- Na4Al3Ge3O12I [P-43n], at 300 K: r²SCAN frequency below which phonons contribute 50% of κ<sub>L</sub> in 100 nm grains 62 cm^-1, frequency below which phonons contribute 90% of κ<sub>L</sub> in 100 nm grains 164 cm^-1
- CoMn2Ni6 [C2/m]: r²SCAN magnetic moment per atom 1.4 Bohr magnetons per atom
- Na2CoFeF8 [Cmmm]: r2SCAN+U absolute difference between majority- and minority-spin VBM energies 0.56 eV, width of the fully spin-polarized energy window above the CBM 1.32 eV
- Sc<sub>2</sub>Pr<sub>2</sub>BaO<sub>7</sub> [P4<sub>2</sub>/mnm], O vacancy (V<sub>O</sub>), site 8j at 0.31 0.31 0.29: DD-RSH-CAM (remark: further charges may be stable; 4f levels left out) ε(+2/+1) − E<sub>v</sub> 3.85 eV, E<sub>c</sub> − ε(+2/+1) 2.55 eV, ε(+1/0) − E<sub>v</sub> 4.77 eV, E<sub>c</sub> − ε(+1/0) 1.63 eV
- Sc2S3-type Lu<sub>2</sub>Se<sub>3</sub>, at 600 K: r2SCAN+rVV10 third- to second-order force ratio F<sub>3</sub>/F<sub>2</sub> in percent at classical thermal displacements 25, 100 × τ<sub>4ph</sub>⁻¹/τ<sub>total</sub>⁻¹ for heat-carrying modes 8, percentage contribution of tunneling to thermal conductivity 12
- CoNiPd2 [P4/mmm]: r²SCAN bare conduction-electron plasma energy E<sub>p</sub> 6.67 eV, lowest bare plasma energy over all polarisations 6.32 eV, plasmonic quality factor −ε<sub>1</sub>/ε<sub>2</sub> at 633 nm 0.74, total solar absorptance of an opaque surface 28 %, daylight transmittance of a 10 nm film 21 %, spectral width of the hyperbolic regime 0.00 eV
- BeMgCd2Te2Se2 [Cmm2]: r²SCAN harmonic average of the effective mass of holes over crystal directions 0.363 m_e, maximum zone-centre vibrational frequency of the computational cell 412.9 cm^-1, BeMgCd<sub>2</sub>Te<sub>4</sub>–BeMgCd<sub>2</sub>Se<sub>4</sub> mixing energy (P-42m endmembers as reference) 20.82 meV per atom
- TaNi<sub>2</sub>Si [Imm2]: r²SCAN magnetic moment per atom 0.0 Bohr magnetons per atom
- Pd<sub>2</sub>WNbSi<sub>2</sub> (010) [P2<sub>1</sub>/m], 7.4 Å film: r²SCAN electronic DOS in a window of about ±0.2 eV centered on the Fermi energy 0.644 states/eV per atom
- RaP<sub>2</sub> [P2<sub>1</sub>/c]: r2SCAN+rVV10 atomic volume 28 Å^3/atom
- SnMn<sub>3</sub>Rb<sub>4</sub>Cl<sub>12</sub> [Im-3m]: r2SCAN+U+rVV10 effective mass of electrons 0.77 m_e
- MnTb<sub>7</sub>I<sub>12</sub> [R-3]: r2SCAN+rVV10 stiffness matrix element C<sub>15</sub> -1.0 GPa
- InTaRh<sub>2</sub> [Pmmm]: r²SCAN electron occupation of the 4d subshell per rhodium atom 8.3, centroid of the occupied Rh 4d PDOS (E<sub>F</sub> = 0) -3.14 eV, electron occupation of the 5d subshell per tantalum atom 3.7, centroid of the occupied Ta 5d PDOS (E<sub>F</sub> = 0) -3.25 eV, electron occupation of the 5s subshell per indium atom 1.0, centroid of the occupied In 5s PDOS (E<sub>F</sub> = 0) -7.00 eV
- Au<sub>7</sub>BaGe<sub>2</sub> [Cmmm]: r²SCAN real part of the relative permittivity at 633 nm -3.7, imaginary part of the dielectric constant at a wavelength of 633 nm 12
- ZrGa<sub>2</sub>/4H-SiC (000-1) interface: r2SCAN with HSE06 band edges (remark: this method failed its lab check) n-type SBH 1.48 eV, p-type SBH 1.65 eV
- Fm-3m Al(110) on P3121 BaZnO2(01-12): r2SCAN+rVV10 shortest nearest-neighbor distance across the interface 1.71 Å, interface dipole potential 0.60 eV
- NiNbS<sub>2</sub> [P2<sub>1</sub>/c]: r2SCAN+rVV10 total solar absorptance of an opaque surface 58 %, daylight transmittance of a 10 nm film 36 %, spectral width of the hyperbolic regime 0.00 eV, mean imaginary dielectric constant ε₂ due to interband transitions at wavelengths of 800 to 2500 nm 17
- Pu<sub>3</sub>K<sub>5</sub>O<sub>12</sub> [P-62m]: r²SCAN atomic volume 17 Å^3/atom
- MoMg<sub>2</sub>O<sub>5</sub> [Cmcm]: HSE06+BSE binding energy of the lowest Q = 0 exciton 1.368 eV, lowest bright exciton energy 2.689 eV
- BeGeN<sub>2</sub> [Pna2<sub>1</sub>], Ge interstitial (Ge<sub>i</sub>): r2SCAN with HSE06 band edges (remark: further charges may be stable) ε(0/−1) − E<sub>v</sub> 3.59 eV, E<sub>c</sub> − ε(0/−1) 1.44 eV
- wittichenite Cu<sub>3</sub>BiS<sub>3</sub>: BLYP unit cell dimension a 7.010 Å, b 8.607 Å, cell length c 10.475 Å; vs experimental value: a = 6.716, b = 7.723, c = 10.395 Å (diffraction, on the paper's own axes)
- SnZnSi<sub>2</sub>O<sub>6</sub> [R-3]: r2SCAN+rVV10 formation enthalpy -2.3 eV atom⁻¹
- WLa<sub>3</sub>O<sub>7</sub> (001) [P2<sub>1</sub>/m], outermost layer a half layer of O, subsurface O and O and, on the other side, outermost layer a half layer of O, subsurface O: r2SCAN+U averaged surface energy E<sub>surf</sub> 0.90 J/m^2, mean surface stress (f<sub>xx</sub> + f<sub>yy</sub>)/2 (tension positive) 0.7 N/m
- orthorhombic molybdenum diphosphide (010) deposited on tetragonal Cr<sub>5</sub>B<sub>3</sub> (101), coincidence cell 3: r2SCAN+rVV10 work per unit area to separate the interface into two free surfaces 3.34 J/m^2, shortest nearest-neighbor distance across the interface 1.84 Å, ΔΦ (MoP<sub>2</sub> relative to Cr<sub>5</sub>B<sub>3</sub>) 0.0650 eV